Calculated properties

formula  symmetry  system  theory  remark  result  experiment
Co₂CuAl  Fm3̄m, cubic  -  DFT-HSE06  doubtful  lowest zone-centre optic mode frequency (negative when imaginary) 178.2 1/cm  -
CsNaPdSb2  Cmcm  -  r2SCAN+rVV10  -  electron DOS effective mass 3.6 m_0; effective density of states at the conduction band edge at 300 K 1.7e+20 per cm³; energy of the next conduction band above the lowest one 0.00 eV; effective mass of a hole (m*h) 0.78 m_0; valence-band density-of-states effective mass 2.1 m_0; valence band effective density of states Nv at 300 K 7.5e+19 per cm³  -
LaNi4Rh  Cmmm  -  DFT-r2SCAN  -  400–700 nm absorption cross section per volume of a sphere in water in the small-particle limit 14 μm²/μm³; 700–1350 nm absorption cross section per volume of a sphere in water in the small-particle limit 4.0 μm²/μm³  -
Y₄AlSeS₂  P2/m, monoclinic  -  DFT-r2SCAN  -  occupation n_4d per Y atom 2.1; Y 4d-band center vs. EF (occupied states) -3.17 eV; occupation n_3p per Al atom 2.4; Al 3p-band center vs. EF (occupied states) -1.27 eV; occupation n_4p per Se atom 4.6; Se 4p-band center vs. EF (occupied states) -4.72 eV  -
MoP₂O₇  C2/c, monoclinic  -  r2SCAN+U  -  mean atomic volume 12.6 A^3/atom  MoP2O7 (Pa-3): volume 12.53 Å³/atom (diffraction)
glassy In₀.₇₁Al₀.₂₂Zn₀.₀₇Ox  -  -  r2SCAN+rVV10  a learned potential made the glass  average Born effective charge of Al 2.80 e; average Born effective charge of In 3.23 e; average Born effective charge of O -2.09 e; average Born effective charge of Zn 2.10 e  -
AgMo6S8  R-3  neutral Ag vacancy, Ag-rich  DFT-r2SCAN  -  formation energy before geometry optimization 0.36 eV; net magnetic moment change Δμ 0.0 Bohr magnetons  -
CsRbAuAs  P2₁/m, monoclinic  -  r2SCAN+rVV10 shifted to the HSE06 gap  -  calculated optical absorption onset relative to Eg 0.22 eV; lowest photon energy with direct absorption coefficient α_dir ≥ 10 μm⁻¹ 2.35 eV; α at 589 nm (direct transitions only) 2.4 per μm; ideal solar cell efficiency for a 0.5 μm thick absorber with direct absorption only 23.5 %  -
LaY₆In  P4/mmm, tetragonal  -  DFT-r2SCAN  -  number of electrons outside the atoms per formula unit 0.26  -
SrPt₄Si₁₂  Im3̄, cubic  -  DFT-r2SCAN  metallic, and in good metals electrons carry most of the heat  bulk modulus divided by modulus of rigidity 15.3; longitudinal wave velocity 4.65 km/s; vt 1.14 km/s; mean sound speed 1.30 km/s; Debye temperature θD 150 K; amorphous limit of the lattice thermal conductivity 0.57 W/(m·K)  -
Ga dissolved in Pt at 800 K  -  -  DFT-r2SCAN  -  segregation energy at the most favourable site -0.536 eV; volume increase per atom of solute in solid solution -1.340 Å3  -
AgCu2TiS4  I-42m  -  DFT-r2SCAN  -  occupation n_4d per Ag atom 9.7; Ag 4d-band center vs. EF (occupied states) -3.46 eV; occupation n_3d per Cu atom 9.6; Cu 3d-band center vs. EF (occupied states) -2.04 eV; occupation n_3d per Ti atom 2.6; Ti 3d-band center vs. EF (occupied states) -2.36 eV  -
Rb3Ho(PO4)2  P-3m1  -  DFT-HSE06  4f levels left out  calculated Eg^dir 6.70 eV  -
Cu₂MoSe₄  I4̄2m, tetragonal  mobile holes (h⁺)  r2SCAN + spin-orbit coupling  The undoped crystal's own electrons and holes change the coefficient by 10 μV/K or more up to 10¹⁸ per cm³ at 900 K, and the second set's often at heavier doping and lower temperature too. Those values hang on the gap, and on giving electrons and holes the same relaxation time. r2SCAN usually makes a gap too narrow. HSE06 gives these bands a gap of 1.51 eV  thermoelectric power at 900 K and a carrier density of 1e+18 cm⁻³ 482 uV/K; thermoelectric power at 900 K and a carrier density of 1e+19 cm⁻³ 535 uV/K; thermoelectric power at 900 K and a carrier density of 1e+20 cm⁻³ 346 uV/K; thermoelectric power at 900 K and a carrier density of 1e+21 cm⁻³ 164 uV/K  -
coloradoite (HgTe)  -  -  revPBE  -  shear modulus of a randomly oriented polycrystal 12.7 GPa; isotropic Young's modulus 33.4 GPa; orientation-averaged Poisson's ratio 0.313; elastic stiffness constant C11 39.5 GPa; elastic stiffness constant C12 24.9 GPa; elastic stiffness constant C13 24.9 GPa  shear modulus 14.7 GPa, Young's modulus 39.4 GPa (290 K, Hill average from single-crystal stiffnesses), Poisson's ratio 0.344 (isotropic average of measured elastic constants), C11 53.61 GPa (sphalerite, 300 K), C12 35.8 GPa (zincblende, 300 K)
Os (0001) deposited on WO₃ (010)  -  -  r2SCAN+rVV10  -  vertical distance across the interface 1.94 Å  -